Compound & Symmetry & Case & lab value & Theory & Result \\
\hline
NaHCl$_{2}$ & Pnnm & +3% uniaxial deformation along [010] & - & vdW-DF-cx & calculated direct band gap 5.980 eV \\
chalcopyrite silver indium ditelluride & - & pressure: 1 GPa & AgInTe2 (I-42d) at ambient pressure: smallest direct gap 1.12 eV (300 K, absorption) & rMS-RPBEl & calculated direct band gap 0.247 eV \\
SrSn2Te3 & P-3m1 & on the lattice of CaSn2Te3 & - & HSE06 hybrid DFT & calculated direct band gap 0.962 eV \\
Sr2OTe & P4/nmm & at 8 GPa & - & B3LYP & calculated direct band gap 3.034 eV; median photon energy of the optical transitions 7.492 eV \\
Li$_{5}$NCl$_{2}$ & Immm & at the lattice parameters of Li$_{5}$NBr$_{2}$ & - & r2SCAN meta-GGA & calculated direct band gap 2.732 eV \\
thiourea (thiocarbamide) & Pnma & pressure: 6 GPa & - & DD-r²SCANH & calculated direct band gap 5.265 eV \\
Cs$_{6}$B$_{2}$AsP$_{3}$ & P1 & - & - & revM06 & calculated direct band gap 3.367 eV \\
GaAl4N5 & Immm & - & - & GW (G₀W₀@r²SCAN) & calculated direct band gap 5.199 eV \\
palmierite-type strontium orthovanadate & - & biaxially strained by -3% in the (10$\bar{1}$0) plane & unstrained Sr3V2O8 (R-3m): band gap 3.75 eV (powder, UV-vis diffuse reflectance) & HSE06 hybrid DFT & calculated direct band gap 5.461 eV \\
sphalerite (zinc monosulfide) & - & - & band gap 3.67 eV (zinc-blende, 298 K, direct, optical absorption) & evGW@r²SCAN & calculated direct band gap 3.965 eV \\
BiSbO4 & Cmc21 & - & - & r2SCAN meta-GGA & calculated direct band gap 3.462 eV \\
Zr$_{2}$TiS$_{5}$Se & Cm & - & - & HSE06 hybrid DFT & calculated direct band gap 1.277 eV \\
Sc$_{2}$GeTe$_{4}$ & Fd$\bar{3}$m & - & - & r2SCAN meta-GGA & calculated direct band gap 0.742 eV \\
Cs$_{3}$SO$_{4}$Br & P$\bar{4}$3m & - & - & DD-RSH-CAM & calculated direct band gap 8.042 eV \\
GaAl$_{2}$Bi$_{3}$ & P3m1 & at the lattice parameters of GaAl$_{2}$Sb$_{3}$ & - & HSE12 & calculated direct band gap 0.404 eV \\
Be3CdS4 & P-43m & on the lattice of Be3ZnS4 & - & DD-r²SCANH & calculated direct band gap 4.492 eV \\
NaSr2InI2Br4 & P1 & - & - & HSE06 hybrid DFT & calculated direct band gap 4.183 eV \\
Sr$_{2}$HfSnO$_{6}$ & C2/m & pressure: 10 GPa & - & DD-RSH-CAM & calculated direct band gap 7.848 eV \\
Zn$_{2}$In$_{3}$AlO$_{8}$ & R$\bar{3}$m & - & - & PBE0 & calculated direct band gap 4.040 eV \\
CsSrCO$_{3}$F & P$\bar{6}$m2 & +1.5% biaxial strain parallel to (11$\bar{2}$0), zero out-of-plane strain & - & DD-RSH-CAM & calculated direct band gap 9.000 eV \\
CSe2 & P42/mnm & - & - & HSE06+D3 & calculated direct band gap 3.258 eV \\
C$_{8}$H$_{8}$O$_{2}$Te$_{2}$ & P$\bar{1}$ & - & - & r²SCAN+D4 & calculated direct band gap 0.891 eV \\
ScGe$_{3}$O$_{6}$H$_{3}$ & R3m & pressure: 6 GPa & - & PBE0 & calculated direct band gap 3.803 eV \\
Ba$_{3}$NiO$_{4}$ & I4/mmm & at the lattice parameters of Ba$_{3}$PtO$_{4}$ & - & evGW0@r²SCAN & calculated direct band gap 2.791 eV \\
Sr$_{2}$PtO$_{4}$ & Cmmm & at the lattice parameters of Ca$_{2}$PtO$_{4}$ & - & GW (G₀W₀@HSE06) & calculated direct band gap 3.900 eV \\
Na$_{4}$TeO$_{5}$ & I4 & +1% biaxial strain parallel to (110), zero out-of-plane strain & - & SCAN & calculated direct band gap 2.462 eV \\
orthorhombic potassium metaniobate & - & biaxially strained by -1.6% in the (010) plane & - & r²SCAN+D3(BJ)-ATM & calculated direct band gap 3.419 eV \\
AgReO4 & I41cd & - & - & r2SCAN meta-GGA & calculated direct band gap 2.883 eV \\
Ra$_{3}$CaO$_{4}$ & Cmmm & - & - & HISS+SOC & calculated direct band gap 3.021 eV; G$_{H}$ 35.32 GPa; Young's modulus (Voigt–Reuss–Hill average) 91.92 GPa; polycrystalline Poisson's ratio ν (Hill average) 0.301; longitudinal sound speed in the polycrystalline material 3.977 km s⁻¹; transverse wave speed c$_{T}$ in a polycrystalline solid 2.121 km s⁻¹ \\
K$_{2}$PdS$_{2}$ & Pbam & - & - & HSE06 hybrid DFT & calculated direct band gap 2.727 eV \\
Mg2V2O7 & C2/m & -0.5% biaxial strain in the (100) plane & - & EV93 & calculated direct band gap 2.885 eV \\
Cd$_{3}$ZnSe$_{4}$ & R3m & pressure: 4 GPa & - & HSEsol & calculated direct band gap 1.640 eV \\